{"compound": "Zr2NbCN2", "space_group": "P3m1, #156", "method": "PBEsol", "density [g/cc]": 7.53, "DOS at E_F [per eV per atom]": 0.31}
{"compound": "InAl3AsBi3", "space_group": "Cm, #8", "system": "(010) surface, 11.1 Å thick layer", "method": "r²SCAN+rVV10", "remark": "doubtful: it includes the strain energy of another functional's geometry", "surface energy σ [J m⁻²]": 0.51}
{"compound": "MnMoN2", "space_group": "Pbcm", "method": "r2SCAN", "density [g/cc]": 7.39, "E_coh per atom [eV atom⁻¹]": 5.24}
{"compound": "Chevrel-type NaMo6S8", "method": "r2SCAN", "density [g/cc]": 5.10, "energy relative to competing phases [meV/atom]": 5, "E_coh per atom [eV atom⁻¹]": 4.79, "DOS at E_F [per eV per atom]": 0.55}
{"compound": "Pt3Au", "space_group": "Pm-3m, #221", "method": "PBEsol", "electronic density of states near the Fermi level (within about 0.4 eV) [states/eV per atom]": 1.063, "largest normal-mode wavenumber at the simulation cell's Brillouin-zone center [cm^-1]": 186.2, "mixing enthalpy (reference states: Pt and Au, both in space group Fm-3m) [meV/atom]": 57.51}
{"compound": "CsNb3Se6", "space_group": "P6322, #182", "method": "r2SCAN", "maximum local magnetic moment [Bohr magnetons]": 0.41, "net magnetization [T]": 0.00, "absolute DOS spin polarization at E_F [%]": 0.0, "FM stabilisation energy against the most favourable competing order [meV per magnetic atom]": 0.0}
{"compound": "GaAlS3", "space_group": "Cc", "system": "-0.75% biaxial strain in the (001) plane", "method": "PBEsol", "conduction-band effective mass [m₀]": 0.29}
{"compound": "Al2B3N4P", "space_group": "Cm, #8", "system": "pressurized to 1.5 GPa", "method": "rev-vdW-DF2", "average volume per atom [Å^3/atom]": 10.9}
{"compound": "Li2TiSiO5", "space_group": "P-1", "method": "r2SCAN", "elastic shear modulus [GPa]": 47, "Young's modulus [GPa]": 118}
{"compound": "Ta2Ni2Ga", "space_group": "P4/mbm", "method": "r2SCAN", "average volume per atom [Å^3/atom]": 14.3}
{"compound": "LaAu2Cd", "space_group": "Fm-3m, #225", "method": "PBE", "density [g/cc]": 11.33, "energy relative to competing phases [meV/atom]": -38, "E_coh per atom [eV atom⁻¹]": 3.43, "DOS at E_F [per eV per atom]": 0.84}
{"compound": "hcp La", "space_group": "P63/mmc, #194", "system": "-1.5% biaxial strain parallel to (10-10)", "experiment": "unstrained La (Fm-3m): volume 37.30 Å³/atom (diffraction)", "method": "PBEsol", "average volume per atom [Å^3/atom]": 33.8}
{"compound": "WNiB2", "space_group": "Pnma", "method": "r2SCAN", "magnetic moment per atom [μ_B/atom]": 0.00}
{"compound": "ScZr3Ni2", "space_group": "Pmc21, #26", "method": "r²SCAN, for the best-conducting or the mean polarisation", "remark": "above a zero of ε1 at 0.62 eV that is too damped to count", "lowest plasmon excitation energy (polarization-averaged or polarized along the best-conducting direction) [eV]": 15.25}
{"compound": "Ir3S8", "space_group": "R-3, #148", "method": "r2SCAN", "magnetic moment per atom [μ_B/atom]": 0.00}
{"compound": "TaRhCo2", "space_group": "P4/mmm, #123", "method": "PET-OMat-S (machine-learned potential)", "Voigt–Reuss–Hill shear modulus [GPa]": 134.6, "E_VRH [GPa]": 340.2, "elastic constant C11 [GPa]": 367.8, "elastic constant C12 [GPa]": 196.8, "elastic constant C13 [GPa]": 172.5, "elastic constant C33 [GPa]": 344.6}
{"compound": "NiBe8B", "space_group": "R3m, #160", "method": "r2SCAN", "calculated band gap [eV]": 0.00}
{"compound": "VNbC", "space_group": "P3m1, #156", "system": "in the TaNbC lattice", "method": "LDA+SOC", "remark": "doubtful", "mean magnitude of the group velocity on the Fermi surface [10⁵ m/s]": 1.998}
{"compound": "zinc-blende CdTe", "space_group": "F-43m", "experiment": "volume 34.01 Å³/atom (diffraction)", "method": "r²SCAN+D3(BJ)", "average volume per atom [Å^3/atom]": 34.7}
{"compound": "LaSI", "space_group": "P21/c, #14", "method": "r²SCAN+rVV10", "magnetic moment per atom [μ_B/atom]": 0.00}
{"compound": "La2(CN2)3", "space_group": "C2/m", "method": "r2SCAN", "density [g/cc]": 4.00, "energy relative to competing phases [meV/atom]": -335, "E_coh per atom [eV atom⁻¹]": 6.33}
{"compound": "Li3BaCuSe3", "space_group": "Pmm2", "method": "DD-r²SCANH with spin-orbit coupling", "offset of the lowest direct gap above the band gap computed with DD-r²SCANH [eV]": 0.00}
{"compound": "CsCuFeF6", "space_group": "C2/c, #15", "method": "r²SCAN+U", "density [g/cc]": 4.32, "energy relative to competing phases [meV/atom]": -11}
{"compound": "Si2O3Cl2", "space_group": "C2, #5", "method": "optB86b-vdW", "magnetic moment per atom [μ_B/atom]": 0.00}
{"compound": "Ba3Er4O9", "space_group": "P3, #143", "experiment": "Ba3Er4O9 (R3): volume 16.76 Å³/atom (diffraction)", "method": "r2SCAN", "average volume per atom [Å^3/atom]": 16.9}
{"compound": "Pb(HCO2)2", "space_group": "P21/c, #14", "method": "r2SCAN", "density [g/cc]": 4.26, "energy relative to competing phases [meV/atom]": 148, "E_coh per atom [eV atom⁻¹]": 4.82}
{"compound": "wurtzite ZnS", "experiment": "ZnS (β, F-43m): formation enthalpy -203 kJ/mol", "method": "PBEsol", "ΔH_f [eV atom⁻¹]": -0.82}
{"compound": "LiAg2AuTe2", "space_group": "I4122, #98", "method": "r²SCAN+rVV10", "average volume per atom [Å^3/atom]": 23.1}
{"compound": "KCaP", "space_group": "P4/nmm", "method": "HSE06", "calculated min. direct gap [eV]": 2.61, "density [g/cc]": 1.94, "energy relative to competing phases [meV/atom]": -65}
{"compound": "NaBiF6", "space_group": "R-3", "system": "anion: F", "method": "r2SCAN", "reaction energy for hydrolysis to HF [eV per H₂O]": -1.62}
{"compound": "Mo2(OH)Cl5", "space_group": "Pm, #6", "method": "r²SCAN+rVV10", "magnetic moment per atom [μ_B/atom]": 0.00}
{"compound": "Ni3Sn-type ZrNi3", "experiment": "volume 13.13 Å³/atom (diffraction)", "method": "PBEsol", "average volume per atom [Å^3/atom]": 12.6}